First-principles data

With r²SCAN+rVV10, quasi-harmonic to first order, at constant pressure, with the electrons' part, if any, we obtain for AlSb (F-43m) a heat capacity at constant pressure at room temperature (r2SCAN) of 45.4 J/(mol K). In the lab, AlSb (F-43m) shows a heat capacity of 11.07 cal/(mol K) (298 K).
Calculations on HfTaNi (P4/mbm) with r²SCAN, quasi-harmonic to first order, at constant pressure, with the electrons' part, if any yield a heat capacity at constant pressure at room temperature (r2SCAN) of 74.7 J/(mol K).
Calculations on LaSbSiO6 (P312) with r²SCAN, quasi-harmonic to first order, at constant pressure, with the electrons' part, if any yield a heat capacity at constant pressure at room temperature (r2SCAN) of 159.3 J/(mol K).
With r²SCAN, quasi-harmonic to first order, at constant pressure, with the electrons' part, if any, we obtain for Al3BS6 (P63) a heat capacity at constant pressure at room temperature (r2SCAN) of 201 J/(mol K).
Calculations on CoAlO3 (R3c) with r²SCAN, quasi-harmonic to first order, at constant pressure, with the electrons' part, if any yield a heat capacity at constant pressure at room temperature (r2SCAN) of 81.0 J/(mol K).
Calculations on beta-MoB (Cmcm) with r²SCAN, quasi-harmonic to first order, at constant pressure, with the electrons' part, if any yield a heat capacity at constant pressure at room temperature (r2SCAN) of 37.8 J/(mol K). When MoB (phase not stated) is measured, the heat capacity is 39.42 J/(mol K) (298.16 K).
Calculations on Li3Cu2Zn4 (P-3m1) with r²SCAN, quasi-harmonic to first order, at constant pressure, with the electrons' part, if any yield a heat capacity at constant pressure at room temperature (r2SCAN) of 211.5 J/(mol K).
With r²SCAN, quasi-harmonic to first order, at constant pressure, with the electrons' part, if any, we obtain for BeGa2O4 (Pnma) a heat capacity at constant pressure at room temperature (r2SCAN) of 119.7 J/(mol K).
Calculations on B21O24N5 (R32) with r²SCAN, quasi-harmonic to first order, at constant pressure, with the electrons' part, if any (remark: relaxed again to a c axis 10% shorter than its try's) yield a heat capacity at constant pressure at room temperature (r2SCAN) of 590 J/(mol K).
Calculations on TlBiO4 (P21/c) with r²SCAN, quasi-harmonic to first order, at constant pressure, with the electrons' part, if any yield a heat capacity at constant pressure at room temperature (r2SCAN) of 123.6 J/(mol K).
Calculations on Ga2Ti2O7 (P-1) with r²SCAN, quasi-harmonic to first order, at constant pressure, with the electrons' part, if any yield a heat capacity at constant pressure at room temperature (r2SCAN) of 205 J/(mol K).
Calculations on orthorhombic perovskite calcium hafnate (CaHfO3) with r²SCAN, quasi-harmonic to first order, at constant pressure, with the electrons' part, if any yield a heat capacity at constant pressure at room temperature (r2SCAN) of 101.5 J/(mol K).
Calculations on Ni2ZnSi2 (P-3m1) with r²SCAN, quasi-harmonic to first order, at constant pressure, with the electrons' part, if any yield a heat capacity at constant pressure at room temperature (r2SCAN) of 114.5 J/(mol K).
With r²SCAN, quasi-harmonic to first order, at constant pressure, with the electrons' part, if any, we obtain for Mn6Ga2C (Fm-3m) a heat capacity at constant pressure at room temperature (r2SCAN) of 206.1 J/(mol K).
Calculations on Cs2NaIrF6 (Fm-3m) with r²SCAN, quasi-harmonic to first order, at constant pressure, with the electrons' part, if any yield a heat capacity at constant pressure at room temperature (r2SCAN) of 231 J/(mol K).
With r²SCAN, quasi-harmonic to first order, at constant pressure, with the electrons' part, if any, we obtain for layered perovskite strontium orthotitanate (Sr2TiO4) a heat capacity at constant pressure at room temperature (r2SCAN) of 146.3 J/(mol K). Experimentally, it has a heat capacity of 144 J/(mol K) (298 K).
With r²SCAN, quasi-harmonic to first order, at constant pressure, with the electrons' part, if any, we obtain for InAlO3 (P63/mmc) a heat capacity at constant pressure at room temperature (r2SCAN) of 91.0 J/(mol K).
With r²SCAN, quasi-harmonic to first order, at constant pressure, with the electrons' part, if any, we obtain for MgBeSiO4 (R3) a heat capacity at constant pressure at room temperature (r2SCAN) of 107.1 J/(mol K).
Calculations on Hg3BeS4 (I-42m) with r²SCAN, quasi-harmonic to first order, at constant pressure, with the electrons' part, if any yield a heat capacity at constant pressure at room temperature (r2SCAN) of 180.0 J/(mol K).
Calculations on MgTi3N4 (Pm-3m) with r²SCAN, quasi-harmonic to first order, at constant pressure, with the electrons' part, if any yield a heat capacity at constant pressure at room temperature (r2SCAN) of 148.8 J/(mol K).
With r²SCAN, quasi-harmonic to first order, at constant pressure, with the electrons' part, if any, we obtain for Ni15PtGe4 (P4/mmm) a heat capacity at constant pressure at room temperature (r2SCAN) of 488 J/(mol K).
Calculations on ordered Cd0.2Zn0.8Se (I-4) with r²SCAN+rVV10, quasi-harmonic to first order, at constant pressure, with the electrons' part, if any yield a heat capacity at constant pressure at room temperature (r2SCAN) of 47.6 J/(mol K).
Calculations on TbBO3 (C2/c) with r²SCAN, quasi-harmonic to first order, at constant pressure, with the electrons' part, if any yield a heat capacity at constant pressure at room temperature (r2SCAN) of 80.0 J/(mol K).
With r²SCAN, quasi-harmonic to first order, at constant pressure, with the electrons' part, if any, we obtain for Th3P4-type Nd3S4 a heat capacity at constant pressure at room temperature (r2SCAN) of 177.1 J/(mol K).
Calculations on NaErPd6O8 (Pm-3) with r²SCAN, quasi-harmonic to first order, at constant pressure, with the electrons' part, if any yield a heat capacity at constant pressure at room temperature (r2SCAN) of 325 J/(mol K).
With r²SCAN, quasi-harmonic to first order, at constant pressure, with the electrons' part, if any, we obtain for BeB2O4 (Cc) a heat capacity at constant pressure at room temperature (r2SCAN) of 80.5 J/(mol K).
With r²SCAN, quasi-harmonic to first order, at constant pressure, with the electrons' part, if any, we obtain for LaRuOsSi2 (I-4m2) a heat capacity at constant pressure at room temperature (r2SCAN) of 113.5 J/(mol K).
With r²SCAN, quasi-harmonic to first order, at constant pressure, with the electrons' part, if any, we obtain for Ti2Al4C5 (R-3m) a heat capacity at constant pressure at room temperature (r2SCAN) of 191 J/(mol K).
Calculations on zinc-blende gallium arsenide (GaAs) with r²SCAN, quasi-harmonic to first order, at constant pressure, with the electrons' part, if any yield a heat capacity at constant pressure at room temperature (r2SCAN) of 46.6 J/(mol K). Measurements on GaAs (F-43m) find a heat capacity of 50.6 J/(mol K) (zincblende, 300 K).
With r²SCAN+rVV10, quasi-harmonic to first order, at constant pressure, with the electrons' part, if any, we obtain for lanthanum hafnate pyrochlore (La2Hf2O7) a heat capacity at constant pressure at room temperature (r2SCAN) of 226 J/(mol K). In the lab, La2Hf2O7 (Fd-3m) shows a heat capacity of 229.4 J/(mol K) (298.15 K, adiabatic calorimetry).
Calculations on Fe3Co4Al (Im-3m) with r²SCAN, quasi-harmonic to first order, at constant pressure, with the electrons' part, if any yield a heat capacity at constant pressure at room temperature (r2SCAN) of 180.8 J/(mol K).
With r²SCAN, quasi-harmonic to first order, at constant pressure, with the electrons' part, if any, we obtain for ZrTi2N (Cmmm) a heat capacity at constant pressure at room temperature (r2SCAN) of 84.0 J/(mol K).